Computed values

r2SCAN meta-GGA gives the rubidium strontium osmium oxide RbSr2OsO5 (Immm, orthorhombic) a ΔEf of -2.21 eV/atom.
r2SCAN meta-GGA gives Hg3S2F2 (I2_13, cubic) a ΔEf of -0.90 eV/atom.
r²SCAN+rVV10 gives Mg2Cd2Te3Se (C2, monoclinic) a ΔEf of -0.84 eV/atom.
r2SCAN meta-GGA predicts that the rubidium magnesium calcium fluoride Rb2MgCaF6 (Fm-3m, cubic) has a ΔEf of -3.67 eV/atom.
SCAN+rVV10 predicts that the lanthanum scandium indium oxide La2ScInO6 (C2/m, monoclinic) (remark: doubtful: it includes the strain energy of another functional's geometry) has a ΔEf of -3.42 eV/atom.
PBE+D3 predicts that C15 HfMo2 has a ΔEf of -0.14 eV/atom. Experiment gives it a formation enthalpy of -19.2 kJ/mol (powder, high-temperature direct synthesis calorimetry).
r2SCAN meta-GGA predicts that the dysprosium copper germanide DyCu2Ge2 (I4/mmm, tetragonal) has a ΔEf of -0.56 eV/atom.
r2SCAN meta-GGA predicts that the Nb-Mn-Rh compound Nb6MnRh (Pm-3, cubic) has a ΔEf of -0.17 eV/atom.
HSE06 hybrid DFT predicts that Si2CS2 (I-4m2, tetragonal) has a ΔEf of -0.44 eV/atom.
DFT-LDA gives TaZr2S5Se (P3m1, trigonal) a ΔEf of -1.32 eV/atom.
HSE06 hybrid DFT predicts that antifluorite Mg2C has a ΔEf of 0.23 eV/atom.
r2SCAN meta-GGA gives the La-Ni-Ir compound LaNiIr2 (R-3m, rhombohedral) a ΔEf of -0.58 eV/atom.